Task: estimate the MS-PBEl result for LaV₂ in P6/mmm, #191 (remark: not the ground state; doubtful).
Answer: density of states within about 0.2 eV of the Fermi level 1.734 states/eV per atom and mean Fermi velocity 2.541 10⁵ m/s

Task: estimate the r²SCAN+rVV10 result for Ba₂RuAuN in P4/mmm, #123.
Answer: unscreened plasma energy of free electrons 4.22 eV, least unscreened plasma energy over polarisations 2.64 eV, lowest plasmon 2.66 eV, interband onset 0.68 eV, width of clear window above plasmon 0.00 eV and plasmonic quality −ε1/ε2 at 633 nm 0.29

Task: estimate the r²SCAN+U+rVV10 and HSE06 result for CrBr₂ (chromium(II) bromide) in C2/m, #12.
Answer: electronic permittivity 3.76, ionic permittivity 2.25, refractive index 1.94, birefringence 0.245, reflectance below the gap 0.102 and electronic polarisability 9.16 Å³ per formula unit

Q: What does r²SCAN with HSE06 band edges give for interstitial Tm in TmAgSe2 in P212121 (remark: From another starting structure this defect rearranged the whole cell, so a lower form exists, its energies are upper limits, and its levels may be wrong; 4f levels left out)?
A: The transition level above valence band (+3/+2) is 1.51 eV, the transition level below conduction band (+3/+2) is 0.55 eV, the transition level above valence band (+2/+1) is 1.65 eV, the transition level below conduction band (+2/+1) is 0.41 eV, the transition level above valence band (+1/0) is 1.89 eV and the transition level below conduction band (+1/0) is 0.16 eV.

Q: What does r²SCAN give for HfNiSi₃ in Cmmm, #65?
A: The shear modulus is 96.7 GPa, the Young's modulus is 242 GPa, the Poisson ratio is 0.25, the density is 7.27 g/cm³, the hydrostatic bulk modulus is 157 GPa and the universal anisotropy index is 0.17.

Q: What does r²SCAN give for CuSnIrS₄ in Imma, #74 (T/K = 600)?
A: The frequency below which heat is carried in 100 nm grains (50%) is 55 cm-1 and the frequency below which heat is carried in 100 nm grains (90%) is 143 cm-1.

Q: What does r²SCAN give for SrHfF₆ in Cmme, #67?
A: The distance to the next valence band is 0.00 eV.

Q: What does r²SCAN give for BaScPt2Zn in I-4m2?
A: The interband ε2 (0.5 eV) is 49, the interband ε2 (0.75 eV) is 39, the interband ε2 (1 eV) is 33, the interband ε2 (1.25 eV) is 22, the interband ε2 (1.5 eV) is 18 and the interband ε2 (2 eV) is 12.

Q: What does DFT-LDA give for SrSnS₃ in Pm3̄m, #221?
A: The formation energy is -0.95 eV per atom.

Task: estimate the r²SCAN result for pseudo-orthorhombic CAS2.
Answer: field gradient Vzz (Ca) 4.74 ×10²¹ V/m², field gradient's asymmetry (Ca) 0.39, quadrupole coupling size (Ca) 4.67 MHz and highest NQR line (Ca) 0.986 MHz

Q: What does GGA-PBEsol give for NiTa₂O₆ (nickel tantalate) in P4₂/mnm, #136?
A: The volume is 11.2 Å³ per atom.
Experimentally, NiTa2O6 (P42/mnm) has a volume of 11.33 Å³/atom (diffraction).

Q: What does r²SCAN + spin-orbit coupling give for CuFeCr₂O₇ in P1, #1?
A: The spin magnetisation is 0.27 T.

Q: What does HSE06 + spin-orbit coupling give for electrons in double perovskite Ca₂ScTaO₆?
A: The Seebeck coefficient at 300 K (doping 1e+18 per cm³) is -485 μV/K, the Seebeck coefficient at 300 K (doping 1e+19 per cm³) is -292 μV/K, the Seebeck coefficient at 300 K (doping 1e+20 per cm³) is -140 μV/K and the Seebeck coefficient at 300 K (doping 1e+21 per cm³) is -81 μV/K.

Task: estimate the r²SCAN result for the 193Ir Mössbauer spectrum of Sc₂Ir₅InB₂ in P4/mbm, #127.
Answer: mean isomer shift against Ir metal -0.29 mm/s

Task: estimate the r²SCAN result for InAl₂P₂As in I4̄m2, #119 (-1.2% uniaxial deformation along [110]).
Answer: lowest optical phonon at the zone centre (negative if imaginary) 82.94 cm⁻¹, mean lattice thermal conductivity at 300 K 31.39 W/(m K), lattice thermal conductivity across the c axis at 300 K 36.57 W/(m K) and mean lattice thermal conductivity at 300 K with a single isotope of each element 31.48 W/(m K)

Task: estimate the r²SCAN shifted to the HSE06 gap result for HgZnO2 in R-3m.
Answer: refractive index at long wavelengths 2.35, electronic permittivity 5.54, refractive index at 589 nm 2.48, birefringence at long wavelengths 0.386, birefringence at 589 nm 0.430 and onset of direct absorption at 1 per μm 2.97 eV

Task: estimate the r²SCAN+rVV10 and r²SCAN result for IO₂F (iodyl fluoride) in P2₁2₁2₁, #19.
Answer: elastic constant (C44) 26.8 GPa, elastic constant (C55) 24.5 GPa and elastic constant (C66) 29.7 GPa

Q: What does a learned potential give for amorphous Ge26Sb10As6Se33.6Te24.4?
A: The density is 4.894 g/cm³, the number density is 31.619 atoms/nm³ and the mean coordination is 2.770.

Task: estimate the r²SCAN result for CuZn₂GeSe₄ in I4̄2m, #121.
Answer: states at the Fermi level per eV per atom of its element (Cu 3d) 0.31, states at the Fermi level per eV per atom of its element (Zn 3d) 0.013, states at the Fermi level per eV per atom of its element (Ge 4s) 0.79, states at the Fermi level per eV per atom of its element (Ge 4p) 0.053 and states at the Fermi level per eV per atom of its element (Se 4p) 0.57

Task: estimate the r²SCAN result for AuZnSb₂ in Cm, #8.
Answer: electrons per atom (filled shells, Sb 5p) 3.6 and band centre from the Fermi level (filled shells, Sb 5p) -3.00 eV

Q: What does r²SCAN give for Pd₆AuIn₂ in C2/m, #12 (remark: elastically unstable)?
A: The elastic constant (C11) is 243 GPa, the elastic constant (C12) is 118 GPa, the elastic constant (C13) is 113 GPa, the elastic constant (C22) is 249 GPa, the elastic constant (C23) is 98.6 GPa and the elastic constant (C33) is 259 GPa.

Task: estimate the r²SCAN with HSE06 band edges result for a magnesium substitutional on scandium in ScGeSbO₆ in P4₂nm, #102 (remark: further charges may be stable).
Answer: transition level above valence band (0/-1) 0.82 eV and transition level below conduction band (0/-1) 2.97 eV

Task: estimate the TPSS result for AlB2-type niobium diboride in P6/mmm, #191.
Answer: density of states within about 0.2 eV of the Fermi level 0.341 states/eV per atom and mean Fermi velocity 8.163 10⁵ m/s

Task: estimate the r²SCAN+rVV10 result for Cmcm ScGe2(010) on R-3m Ba3V2O8(01-12).
Answer: shortest distance across 2.06 Å and interface dipole 0.878 eV